Calculated properties

| Formula | Space group | System | Theory | Result | observed |
|---|---|---|---|---|---|
| tetragonal SrIr2Ge2 | I4/mmm, No. 139 | element: Ge | PBEsol, harmonic | ratio of upper to lower edge frequency of the lowest phonon band gap (PBEsol, 1 if no gap) 1.51; zero-point vibrational energy calculated with PBEsol 29.3 meV/atom; harmonic lattice entropy at 298 K from PBEsol phonons 175.0 J/(mol K); phonon band centre of the Ge sublattice (DFT-PBEsol) 205 cm⁻¹; germanium mean force constant ⟨F⟩ calculated with PBEsol 194 N/m; Ge RMS thermal displacement per Cartesian direction at 0 K from PBEsol 0.037 Å | - |
| tetragonal Mg2NiPdSb2 | P-4m2, No. 115 | - | PBEsol, harmonic | ratio of upper to lower edge frequency of the lowest phonon band gap (PBEsol, 1 if no gap) 1.27; zero-point vibrational energy calculated with PBEsol 30.8 meV/atom; harmonic lattice entropy at 298 K from PBEsol phonons 201.6 J/(mol K) | - |
| Y5Ge3 | P63/mcm | - | PBEsol, harmonic | ratio of upper to lower edge frequency of the lowest phonon band gap (PBEsol, 1 if no gap) 1; zero-point vibrational energy calculated with PBEsol 25.1 meV/atom; harmonic lattice entropy at 298 K from PBEsol phonons 301.6 J/(mol K) | - |
| cubic MgPd2Sn | Fm-3m, No. 225 | - | PBEsol, harmonic | ratio of upper to lower edge frequency of the lowest phonon band gap (PBEsol, 1 if no gap) 1.09; zero-point vibrational energy calculated with PBEsol 25.7 meV/atom; harmonic lattice entropy at 298 K from PBEsol phonons 156.8 J/(mol K); constant-volume heat capacity at 298 K (PBEsol, harmonic approximation) 95.2 J/(mol K) | - |
| cubic Ho3MgC | Pm-3m, No. 221 | at: R | PBEsol, harmonic | ratio of upper to lower edge frequency of the lowest phonon band gap (PBEsol, 1 if no gap) 1.25; zero-point vibrational energy calculated with PBEsol 30.0 meV/atom; harmonic lattice entropy at 298 K from PBEsol phonons 188.0 J/(mol K); constant-volume heat capacity at 298 K (PBEsol, harmonic approximation) 116.5 J/(mol K); minimum R-point phonon frequency from PBEsol (negative values indicate imaginary modes) 25 cm⁻¹ | - |
| ScMgCu4 | F-43m | - | PBEsol, harmonic | ratio of upper to lower edge frequency of the lowest phonon band gap (PBEsol, 1 if no gap) 1; zero-point vibrational energy calculated with PBEsol 32.9 meV/atom; harmonic lattice entropy at 298 K from PBEsol phonons 187.8 J/(mol K) | - |
| O2-type LiCoO2 | - | element: Li | PBEsol, harmonic | ratio of upper to lower edge frequency of the lowest phonon band gap (PBEsol, 1 if no gap) 1; zero-point vibrational energy calculated with PBEsol 76.8 meV/atom; harmonic lattice entropy at 298 K from PBEsol phonons 54.0 J/(mol K); constant-volume heat capacity at 298 K (PBEsol, harmonic approximation) 71.6 J/(mol K); phonon band centre of the Li sublattice (DFT-PBEsol) 345 cm⁻¹; Li RMS thermal displacement per Cartesian direction at 298 K from PBEsol 0.115 Å | LiCoO2 (R-3m): standard entropy = 52.44 J/(mol K) (298.15 K, adiabatic calorimetry), heat capacity = 71.56 J/(mol K) (298.15 K, adiabatic calorimetry) |
| tetragonal CaPtGe | I41md, No. 109 | - | PBEsol, harmonic | ratio of upper to lower edge frequency of the lowest phonon band gap (PBEsol, 1 if no gap) 1.3; zero-point vibrational energy calculated with PBEsol 25.6 meV/atom; harmonic lattice entropy at 298 K from PBEsol phonons 118.2 J/(mol K) | - |
| CoPtO2 delafossite | - | element: Pt | PBEsol, harmonic | ratio of upper to lower edge frequency of the lowest phonon band gap (PBEsol, 1 if no gap) 1.13; zero-point vibrational energy calculated with PBEsol 77.2 meV/atom; harmonic lattice entropy at 298 K from PBEsol phonons 67.2 J/(mol K); phonon band centre of the Pt sublattice (DFT-PBEsol) 147 cm⁻¹; platinum mean force constant ⟨F⟩ calculated with PBEsol 313 N/m; Pt RMS thermal displacement per Cartesian direction at 0 K from PBEsol 0.0261 Å | - |
| CsK2BiF6 | Pmmm | - | PBEsol, harmonic | ratio of upper to lower edge frequency of the lowest phonon band gap (PBEsol, 1 if no gap) 1.07; zero-point vibrational energy calculated with PBEsol 31.4 meV/atom; harmonic lattice entropy at 298 K from PBEsol phonons 349 J/(mol K) | - |
| trigonal ordered Sr0.5Ca2.5P2 | P-3m1, No. 164 | element: Sr | PBEsol, harmonic | ratio of upper to lower edge frequency of the lowest phonon band gap (PBEsol, 1 if no gap) 1; zero-point vibrational energy calculated with PBEsol 33.4 meV/atom; harmonic lattice entropy at 298 K from PBEsol phonons 160.0 J/(mol K); phonon band centre of the Sr sublattice (DFT-PBEsol) 98 cm⁻¹; strontium mean force constant ⟨F⟩ calculated with PBEsol 57 N/m; Sr RMS thermal displacement per Cartesian direction at 0 K from PBEsol 0.0472 Å | - |
| tetragonal BaHg2Tl2 | I4/mmm, No. 139 | element: Ba | PBEsol, harmonic | ratio of upper to lower edge frequency of the lowest phonon band gap (PBEsol, 1 if no gap) 1.17; zero-point vibrational energy calculated with PBEsol 11.2 meV/atom; harmonic lattice entropy at 298 K from PBEsol phonons 296.5 J/(mol K); constant-volume heat capacity at 298 K (PBEsol, harmonic approximation) 123.5 J/(mol K); phonon band centre of the Ba sublattice (DFT-PBEsol) 58 cm⁻¹; Ba RMS thermal displacement per Cartesian direction at 298 K from PBEsol 0.153 Å | - |
| cubic Rb2LiCrF6 | Fm-3m, No. 225 | - | PBEsol, harmonic | ratio of upper to lower edge frequency of the lowest phonon band gap (PBEsol, 1 if no gap) 1.07; zero-point vibrational energy calculated with PBEsol 43.9 meV/atom; harmonic lattice entropy at 298 K from PBEsol phonons 279 J/(mol K); constant-volume heat capacity at 298 K (PBEsol, harmonic approximation) 219 J/(mol K) | - |
| rhombohedral Sr3CaSnO6 | R-3c, No. 167 | - | PBEsol, harmonic | ratio of upper to lower edge frequency of the lowest phonon band gap (PBEsol, 1 if no gap) 1; zero-point vibrational energy calculated with PBEsol 50.7 meV/atom; harmonic lattice entropy at 298 K from PBEsol phonons 266 J/(mol K); constant-volume heat capacity at 298 K (PBEsol, harmonic approximation) 232 J/(mol K) | - |
| Ti4CO2N | R-3m | - | PBEsol, harmonic | ratio of upper to lower edge frequency of the lowest phonon band gap (PBEsol, 1 if no gap) 1.05; zero-point vibrational energy calculated with PBEsol 71.1 meV/atom; harmonic lattice entropy at 298 K from PBEsol phonons 128.0 J/(mol K); constant-volume heat capacity at 298 K (PBEsol, harmonic approximation) 149.6 J/(mol K) | - |
| cubic ScOs2Sb | Fm-3m, No. 225 | element: Sb | PBEsol, harmonic | ratio of upper to lower edge frequency of the lowest phonon band gap (PBEsol, 1 if no gap) 1.44; zero-point vibrational energy calculated with PBEsol 32.6 meV/atom; harmonic lattice entropy at 298 K from PBEsol phonons 128.0 J/(mol K); constant-volume heat capacity at 298 K (PBEsol, harmonic approximation) 93.2 J/(mol K); phonon band centre of the Sb sublattice (DFT-PBEsol) 166 cm⁻¹; Sb RMS thermal displacement per Cartesian direction at 298 K from PBEsol 0.056 Å | - |